Computed values

| compound | space group | system | theory | calculated band gap including spin-orbit coupling [eV] | experiment |
|---|---|---|---|---|---|
| LaLuO3 | Ia-3 | random solid solution | HSE06 | 4.83 | LaLuO3 (Ia-3): band gap = 5.4 eV (film, photoconductivity threshold) |